Task: estimate the LDA (VWN) result for hexagonal HfCuSi (space group P63/mmc).
Answer: density of states within about 0.2 eV of the Fermi level 0.380 states/eV per atom

Task: estimate the r²SCAN result for hexagonal Sc3IrCu2Al3 (space group P-62m).
Answer: states at the Fermi level per eV per atom of its element (Sc 3d) 1.17, states at the Fermi level per eV per atom of its element (Ir 5d) 0.51, states at the Fermi level per eV per atom of its element (Cu 3d) 0.11 and states at the Fermi level per eV per atom of its element (Al 3p) 0.55

Task: estimate the r²SCAN result for orthorhombic TaW3 (space group Immm).
Answer: lowest optical phonon at the zone centre (negative if imaginary) 150.2 cm⁻¹

Task: estimate the r²SCAN result for triclinic Ag2CdZn3Ga2S8 (space group P1).
Answer: band gap's slope at 300 K (by thermal expansion) -0.07 meV/K, band gap's zero point shift (by thermal expansion) -20 meV and band gap's shift at 300 K (by thermal expansion) -31 meV

Q: What does r²SCAN give for a (0001)-oriented surface of hexagonal TmMn2 (space group P63/mmc) (terminated by half a layer of Mn, with Tm beneath)?
A: The outer atoms move out from slab middle (Mn) is -0.19 Å.

Task: estimate the r2SCAN+rVV10 result for a (101)-oriented surface of triclinic (BF3)(PF3) (space group P1).
Answer: surface energy 0.1 J/m²

Q: What does r²SCAN give for tetragonal La2MgPt3Si4 (space group P-4m2)?
A: The states at Fermi level with spin-orbit coupling is 0.33 per eV per atom and the cohesive energy with spin-orbit coupling is 5.41 eV/atom.

Task: estimate the AM05 result for defect chalcopyrite CdIn2Te4 (space group I-4).
Answer: lattice constant a 6.305 Å and lattice constant c 12.520 Å
As measured, it has a = 6.205, c = 12.401 Å (X-ray diffraction).

Task: estimate the r2SCAN+rVV10 result for cubic PdGa (100) on top of cubic TiN (100).
Answer: work of separation 1.41 J/m², shortest distance across 2.20 Å and contact potential 1.61 eV

Q: What does r²SCAN give for monoclinic Au6ZnGe2 (space group C2/m)?
A: The volume is 18 Å³ per atom.

Q: What does r2SCAN+rVV10 give for NbMoSeTe3 (space group P3m1) (-3% biaxial strain in the (0001) plane) (remark: doubtful: two programs disagree under rVV10)?
A: The magnetic moment is 0.1 μB per atom.

Task: estimate the r²SCAN result for hexagonal V2GeN (space group P63/mmc) (remark: metallic, and in good metals electrons carry most of the heat).
Answer: bulk over shear modulus 1.90, longitudinal sound speed 6.44 km/s, transverse sound speed 3.58 km/s, mean sound speed 3.99 km/s, Debye temperature 520 K and minimum lattice thermal conductivity 1.5 W/(m K)

Q: What does r2SCAN+U shifted to the HSE06 gap give for triclinic Gd2MgCrO6 (space group P-1)?
A: The refractive index at 589 nm (at 39° from b) is 2.12, the refractive index at 589 nm (at 41° from c) is 2.29 and the refractive index at 589 nm (at 40° from a) is 2.33.

Task: estimate the r2SCAN+rVV10 result for monoclinic CoNbTe2 (space group P21/c).
Answer: interband ε2 (0.5 eV) 28, interband ε2 (0.75 eV) 22, interband ε2 (1 eV) 16, interband ε2 (1.25 eV) 15, interband ε2 (1.5 eV) 16 and interband ε2 (2 eV) 14

Task: estimate the PBEsol result for rhombohedral LiAg2MoO3F3 (space group R3).
Answer: volume 13 Å³ per atom

Task: estimate the r2SCAN+rVV10 result for triclinic C5H5N2NaO4 (space group P-1).
Answer: volume 10 Å³ per atom
Experiment gives C5H5N2NaO4 (P-1) a volume of 10.53 Å³/atom (93 K, diffraction).